First-principles data

compound; space group; measured; method; remark; result
HfGaB4; Immm; -; HSE06; -; DOS near EF (about ±0.2 eV) 0.141 states/eV per atom
Cu2CdGeS3Se; No. 8; -; HSE06; without LO-TO splitting; highest optical phonon frequency at Γ 379 cm^-1
B8 BaO; -; BaO (Fm-3m): thermal conductivity 2.3 W/(m K) (300 K), thermal conductivity 3 W/(m K) (ceramic, 298 K); PBEsol; -; "lowest optical-branch frequency at the BZ center (negative for an imaginary mode) 81.78 cm^-1; lattice thermal conductivity (κxx + κyy + κzz)/3 at 300 K 4.235 W/mK; 300 K lattice thermal conductivity (LTC) transverse to the c axis 3.931 W/mK; lattice thermal conductivity κL along c at 300 K 4.843 W/mK; mean κ_lat of the monoisotopic crystal at T = 300 K 4.244 W/mK"
Y2ZnPt3; No. 166; -; HISS; without LO-TO splitting; highest optical phonon frequency at Γ 249 cm^-1